Computed values

crystal	symmetry	case	functional	remark	result	measured
Hf₃Sn intermetallic	P6₃/mmc, no. 194	-	r2SCAN	-	interband ε2 (0.5 eV) 58; interband ε2 (0.75 eV) 50; interband ε2 (1 eV) 36; interband ε2 (1.25 eV) 38; interband ε2 (1.5 eV) 30; interband ε2 (2 eV) 18	-
perovskite neodymium scandate	-	-	RPBE	-	volume 13.6 Å³/atom	volume = 12.91 Å³/atom (diffraction)
CaIn₂O₄ (calcium indate)	Fd3̄m, no. 227	-	r2SCAN	-	calculated band gap 2.60 eV	CaIn2O4 (orthorhombic, Pnma): band gap = 3.88 eV (powder, diffuse reflectance)
NaSbO2	C2/c	-	PBEsol	-	formation energy -1.57 eV/atom	-
tetragonal barium molybdate	-	valence-band holes	HSE06 + SOC	-	highest power factor over relaxation time (300 K) 20 ×10¹⁰ W/(m K² s); highest power factor over relaxation time (600 K) 25 ×10¹⁰ W/(m K² s); highest power factor over relaxation time (900 K) 25 ×10¹⁰ W/(m K² s)	-
Be₂Er₂GeO₇	P4̄2₁m, no. 113	-	r2SCAN	-	highest polar longitudinal frequency 1030 cm-1	-
strontium gallium silicide (Sr₂Ga₃Si)	Fmmm, no. 69	-	r2SCAN	-	absorption of a small sphere in water (400 to 700 nm) 12 μm²/μm³; absorption of a small sphere in water (700 to 1350 nm) 4.8 μm²/μm³	-
B20 rhodium germanide	-	-	r2SCAN	-	resistivity at 300 K of a square wire 8 nm wide in r2SCAN, with any correction for spin-orbit coupling 135.5 μΩ cm; Drude lifetime of the electrons at 300 K 30.4 fs; phonon-limited resistivity at 77 K by Ziman's formula in r2SCAN, with any correction for spin-orbit coupling 9.75 μΩ cm; plasma energy in r2SCAN 1.69 eV; rise of the phonon-limited resistivity with temperature at 300 K in r2SCAN, with any correction for spin-orbit coupling 0.357 % per K; ratio of the highest to the lowest resistivity by direction in r2SCAN, with any correction for spin-orbit coupling 1.00	-
Sr₂Au₃AlSn₄ intermetallic	P4̄m2, no. 115	-	r2SCAN	-	electrons per atom (filled shells, Sn 5p) 3.2; band centre from the Fermi level (filled shells, Sn 5p) -3.15 eV	-
amorphous SiMgON (33.6 at.% Si, 4.6 at.% Mg, 42.1 at.% O and 19.8 at.% N)	-	-	r2SCAN	a learned potential made the glass	formation energy -2.223 eV/atom	-
In₄AlP₄Sb	P1, no. 1	-	PET-MAD-S 1.6 (machine-learned potential)	-	volume 26.2 Å³/atom	-
Sr2FeF6	P21/c	-	r²SCAN+U	-	energy above hull 66 meV/atom; density 4.24 g/cm³	-
Y2MnCoSi2	P-4m2	-	r2SCAN	-	bulk modulus 89 GPa	-
Sr₂Pd₂Ga intermetallic	C2/c, no. 15	-	r2SCAN	-	formation energy -0.71 eV/atom	-
radium yttrium molybdenum oxide (Ra₂YMoO₆)	Fm3̄m, no. 225	(001) plane strained biaxially by +1.5%	PET-MAD-S 1.6 (machine-learned potential)	-	lowest optical phonon at the zone centre (negative if imaginary) 81.61 cm⁻¹	-
ZnMgSi₂As₄	I4̄, no. 82	-	r²SCAN + SOC	-	undoped conductivity over relaxation time (a, 900 K) 0.00093 ×10¹⁸ per Ω m s; undoped conductivity over relaxation time (c, 900 K) 0.00082 ×10¹⁸ per Ω m s	-
chromium vanadium oxide (CrVO₃)	R3c, no. 161	-	r²SCAN+U	-	electron density of states mass 20 m_e; effective density of conduction states at 300 K 2.2e+21 per cm³; distance to the next conduction band of its spin 0.67 eV; hole mass 6.7 m_e; hole density of states mass 17 m_e; effective density of valence states at 300 K 1.8e+21 per cm³	-
MnIr₃ intermetallic	P6₃/mmc, no. 194	(0001) facet	r2SCAN	-	work function 5.13 eV	-
GaInTe₂S	Cm, no. 8	-	r²SCAN+D3(BJ)	-	hole mass (harmonic mean over directions) 0.395 m_e; highest zone-centre vibration of the computed cell 319.8 cm⁻¹; energy of mixing from InGaTe3 and InGaS3 in the Cmc21 structure 61.23 meV/atom	-
BaPt₂InSn intermetallic	P4/nmm, no. 129	-	r2SCAN	-	field gradient's asymmetry (Ba) 0.00; field gradient Vzz (In) -6.54 ×10²¹ V/m²; field gradient's asymmetry (In) 0.00	-
MAB phase manganese aluminum boride	Cmmm, no. 65	-	r²SCAN + SOC	-	magnetic anisotropy constant 0.24 MJ/m³; magnetic anisotropy energy 0.037 meV per magnetic atom	-
Hf5ZrN5	C2/m	-	HSE06	-	density of states within about 0.4 eV of the Fermi level 0.289 states/eV per atom	-
pre-perovskite lead titanate	I4/m, no. 87	valence-band holes	r²SCAN + SOC	-	highest power factor over relaxation time (300 K) 13 ×10¹⁰ W/(m K² s); highest power factor over relaxation time (600 K) 27 ×10¹⁰ W/(m K² s); highest power factor over relaxation time (900 K) 34 ×10¹⁰ W/(m K² s)	-
SrEuTl₂ intermetallic	P4/mmm, no. 123	-	r2SCAN	-	colour CIELAB (L*) 82; colour CIELAB (a*) 1; colour CIELAB (b*) -2; colour CIELAB (C*) 2	-
tantalum selenide (Ta₃Se₄)	P6₃/m, no. 176	-	r2SCAN	-	states at the Fermi level 0.42 per eV per atom	-
ordered Ta₀.₃₇₅Nb₀.₆₂₅	P4/mmm, no. 123	-	r2SCAN	-	interband ε2 (3 eV) 20; interband ε2 (5 eV) 24	-
ZnMgSi₂P₄	I4̄, no. 82	-	HSE06	-	calculated band gap 2.01 eV	-
Hf4Pd7Ga6	Im-3m	-	r2SCAN	-	reflectance (450 nm) 46 %; reflectance (550 nm) 45 %; reflectance (633 nm) 48 %; reflectance (650 nm) 50 %	-
WSeS on Mo0.25W0.75Se2	-	-	r²SCAN+rVV10 with HSE06 band edges	-	electron barrier from the lower sheet into the upper -0.384 eV	-
TaIrCo₄ intermetallic	F4̄3m, no. 216	(001) plane strained biaxially by -1.5%	r2SCAN	doubtful	volume 12.1 Å³/atom	-
Ce₃AsS₅Cl₂	Cc, no. 9	-	r2SCAN	-	nearest neighbours (As–S) 2.27 Å; nearest neighbours (Ce–S) 2.80 Å; nearest neighbours (Ce–Cl) 2.88 Å	-
inverse perovskite InLu₃N	-	-	r2SCAN	-	resistivity rise at 300 K 0.38 % per K; resistivity at 77 K 3.7 μΩ cm; resistivity of 8nm wire along best of three axes at 300 K 52 μΩ cm; current weighted mean free path at 300 K 9.8 nm; Drude lifetime at 300 K 19 fs; electronic thermal conductivity by Wiedemann Franz at 300 K 32 W/(m K)	-